Calculated properties

TiNb<sub>10</sub> [C2/m] by r²SCAN => formation energy per atom 0.01 eV atom⁻¹
Cs<sub>5</sub>NpS<sub>6</sub> [C2/m] by r²SCAN+rVV10 => formation energy per atom -1.33 eV atom⁻¹
Ti<sub>4</sub>CBi<sub>2</sub> [Pbam] by r²SCAN => formation energy per atom -0.42 eV atom⁻¹
Y2AuSb4 [P-4m2] by r²SCAN+rVV10 => formation energy per atom -0.81 eV atom⁻¹
ScCoRhSi2 [I-4m2] by r²SCAN => formation energy per atom -0.88 eV atom⁻¹
half-Heusler TiPtGe by r²SCAN+rVV10 => formation energy per atom -0.96 eV atom⁻¹
Pt<sub>5</sub>AgZn<sub>4</sub> [P4/mmm] by r²SCAN => formation energy per atom -0.52 eV atom⁻¹
SnF<sub>4</sub> [I4/mmm] by r²SCANh => formation energy per atom -2.65 eV atom⁻¹; vs observed: formation enthalpy -1171 kJ/mol